DFT results

Within mBJ, strontium sulfate (SrSO₄) [No. 141] (using the CaSO₄ cell parameters) is found to have a calculated minimum direct band gap of 9.200 eV. Within r2SCAN+rVV10, a 2D sheet of lead bismuth sulfide Pb₂Bi₂S₅ (180°-twisted bilayer with S directly above non-interfacial S) is found to have a calculated minimum direct band gap of 1.059 eV. Within r2SCANh, CsRbSn2O3 [C2] is found to have a calculated minimum direct band gap of 2.276 eV. C₄H₆N₂Te₂Ge [No. 59] (4 GPa) was studied in CAM-B3LYP+SOC, where its calculated minimum direct band gap equals 5.515 eV. Within PBEsol0, the beryllium zinc sulfide BeZnS₂ [No. 156] (uniaxial strain ∥ [11̄00]: -3%) is found to have a calculated minimum direct band gap of 4.883 eV. the barium zinc fluoride Ba₂ZnF₆ [No. 139] was studied in r2SCAN meta-GGA, where its calculated minimum direct band gap equals 6.695 eV. the barium tin oxide Ba₆SnO₈ [No. 225] was studied in HSE06 hybrid DFT, where its calculated minimum direct band gap equals 2.906 eV and its orientationally averaged effective hole mass (harmonic average) equals 1.073 m₀. Within DSH, O₈Rb₂Se₂Sn [No. 166] is found to have a calculated minimum direct band gap of 6.399 eV. MgMoN2 [P63/mmc] (-1% uniaxial strain along [0001]) was studied in HSE06 hybrid DFT, where its calculated minimum direct band gap equals 2.395 eV, its strain energy equals 1.670 meV/atom and its uniaxial stress (+ tensile, − compressive) equals -5.634 GPa. disodium cyanamide (Na₂CN₂) [No. 12] (+2% biaxial (001) strain at constant perpendicular cell length) was studied in HSE06 hybrid DFT, where its calculated minimum direct band gap equals 4.266 eV, its strain energy equals 3.138 meV/atom and its half-trace of the in-plane stress tensor (compression negative) equals 1.837 GPa. Within evGW0@r2SCAN, CdGeRb₂Se₄ [No. 82] (+4.5% [100]/[001] shear strain) is found to have a calculated minimum direct band gap of 3.136 eV. Within r2SCAN meta-GGA, Na₂O₆SeZr [No. 148] is found to have a calculated minimum direct band gap of 2.483 eV. Within MS2, the titanium tin platinum sulfide TiSnPtS₆ [No. 156] is found to have a calculated minimum direct band gap of 0.709 eV. silica (SiO₂) [No. 20] (+3.6% [100]/[010] shear strain) was studied in DD-r2SCANH, where its calculated minimum direct band gap equals 10.56 eV. Experimentally, unstrained SiO2 (P42/mnm) has an optical gap of 8.75 eV (single crystal, 290 K, optical absorption threshold). the barium strontium tin nitride BaSrSn₂N₄ [No. 82] was studied in r2SCAN meta-GGA, where its calculated minimum direct band gap equals 1.690 eV. CdPb₂STe₂ [No. 164] was studied in HSE06 hybrid DFT, where its calculated minimum direct band gap equals 1.262 eV. Within TASK, Ba₂HP [No. 129] is found to have a calculated minimum direct band gap of 1.750 eV. the potassium iridium telluride KIrTe₂ [No. 164] was studied in HSE06 hybrid DFT, where its calculated minimum direct band gap equals 1.855 eV, its arithmetic mean of the Voigt and Reuss shear moduli equals 30.24 GPa, its E_VRH equals 75.75 GPa, its C11 equals 121.1 GPa, its C12 equals 37.90 GPa and its C13 equals 26.33 GPa. tungsten trioxide (WO₃) [No. 60] (uniaxial strain ∥ [001]: +1.2%) was studied in HSE06 hybrid DFT, where its calculated minimum direct band gap equals 2.752 eV. Experimentally, unstrained WO3 (P21/c) has a smallest direct gap of 3.5 eV (direct optical gap, photoelectrochemical). Within DFT-LDA, the rubidium copper selenide RbCuSe [No. 194] is found to have a calculated minimum direct band gap of 0.205 eV. Within WC, sodium tetraiodoindate (NaInI₄) [No. 82] is found to have a calculated minimum direct band gap of 2.700 eV. GaO₃Si [No. 162] was studied in GW (G0W0@HSE06), where its calculated minimum direct band gap equals 7.041 eV. Within HSE06 hybrid DFT, ZnSnP2 [P-4m2] (+1.6% biaxial strain in the (001) plane, other dimensions held) is found to have a calculated minimum direct band gap of 1.247 eV. In experiments on ZnSnP2 (chalcopyrite, I-42d), the band gap is 1.45 eV (300 K, direct, undoped). Within DSH+SOC, HfPtRuSb₂Ti [No. 9] (uniaxial strain ∥ [010]: +2.4%) is found to have a calculated minimum direct band gap of 1.392 eV. MgCO3 [P321] (-2% uniaxial strain along [0001]) was studied in evGW0@r2SCAN, where its calculated minimum direct band gap equals 9.064 eV. The (010) surface of HgZn2Se3 [Cc] (18.5 Å film) was studied in HSE06 hybrid DFT, where its calculated minimum direct band gap equals 1.738 eV. the lead hafnium sulfide PbHfS₃ [No. 161] (biaxially strained by -2.4% in the (0001) plane) was studied in B1WC, where its calculated minimum direct band gap equals 2.052 eV. HgSe₂Te₃Zn₄ [No. 160] (uniaxial strain ∥ [112̄0]: -1.2%) was studied in HSE06 hybrid DFT, where its calculated minimum direct band gap equals 0.582 eV. Within HSE06+D3(BJ), C₄H₅BrN₂O [No. 2] (4 GPa) is found to have a calculated minimum direct band gap of 4.517 eV. Within HSE06 hybrid DFT, Cd₅S₂Te₄Zn [No. 156] is found to have a calculated minimum direct band gap of 1.061 eV and an orientationally averaged effective hole mass (harmonic average) of 0.319 m₀. SSe₂Sn₂TeZn₂ [No. 156] (2 GPa) was studied in HSE06 hybrid DFT, where its calculated minimum direct band gap equals 0.286 eV. Within optPBE-vdW, arsenopyrite-type RuSSb is found to have a calculated minimum direct band gap of 1.065 eV.